r2SCAN meta-GGA gives inverse spinel TiMg2O4 in Imma, #74 a magnetic moment per atom of 0.00 Bohr magnetons per atom.
DFT (PBEsol) predicts that ScSe in Fm-3m (on the lattice of LaSe) has a ⟨d_NN⟩ of 3.009 angstrom and an average nearest-neighbor distance at the 6-coordinate Sc site of 3.009 angstrom.
r2SCAN meta-GGA predicts that Pd4BaGe4 in I422, #97 has an energy relative to competing phases of 47 meV atom⁻¹ and an electronic DOS g(E_F) of 0.26 per eV per atom.
r2SCAN meta-GGA predicts that CsBaRhH6 in F-43m has a mass density of 4.29 g/cm3, an energy relative to competing phases of 7 meV atom⁻¹ and a cohesive energy (E_coh) of 2.98 eV per atom.
PET-MAD (on structures that it relaxed, not DFT) gives the (001) surface of Al2Os2Si in I4/mmm, #139 an activation energy for dissociative chemisorption of H2(g) (ML potential energies and geometries) of 0.53 eV.
r2SCAN meta-GGA predicts that Rh6KGe4 in P-6m2, #187 has an average volume per atom of 15.7 A^3/atom.
r²SCAN+D4 gives C3SeCl in P2/c an average volume per atom of 17.8 A^3/atom.
rev-vdW-DF2 predicts that RbGeCl3 in P21/m, #11 has an average volume per atom of 30.4 A^3/atom. Experimentally, it has a volume of 30.86 Å³/atom (diffraction).
DFT (PBEsol) gives wurtzite BP in P63mc (+1% uniaxial strain along [0001]) a Hill-averaged shear modulus G_H of 162.0 GPa, a VRH-averaged elastic modulus E of 365.6 GPa, a C11 of 408.7 GPa, a C12 of 61.04 GPa and a C13 of 23.58 GPa. When unstrained BP (F-43m) is measured, the shear modulus is 136 GPa and the Young's modulus is 324 GPa.
DFT-LDA gives Cl substituting for Se in CdZnSSe in R3m (1 in 7) a unit-cell parameter a of 4.033 angstrom, a lattice parameter c of 19.75 angstrom, a ⟨d_NN⟩ (dopant site, 4-fold coordination) of 2.615 angstrom and a change in average atomic volume of 1.556 %.
PBEsol, quasi-harmonic to first order predicts that InRh2Lu in Fm-3m, #225 has an orientationally averaged linear TEC α at T = 300 K (GGA-PBEsol) of 10.1 ×10⁻⁶ K⁻¹, an average α_L (PBEsol, 300–1000 K) of 10.5 ×10⁻⁶ K⁻¹, a GGA-PBEsol mean Grüneisen coefficient at 300 K of 1.98 and an isochoric thermal pressure coefficient at 300 K calculated with the PBEsol functional of 4.68 MPa/K.
r2SCAN meta-GGA predicts that Be4BiNaN4 in I422, #97 has a mass density of 4.98 g/cm3, an energy relative to competing phases of 315 meV atom⁻¹ and a cohesive energy (E_coh) of 4.35 eV per atom.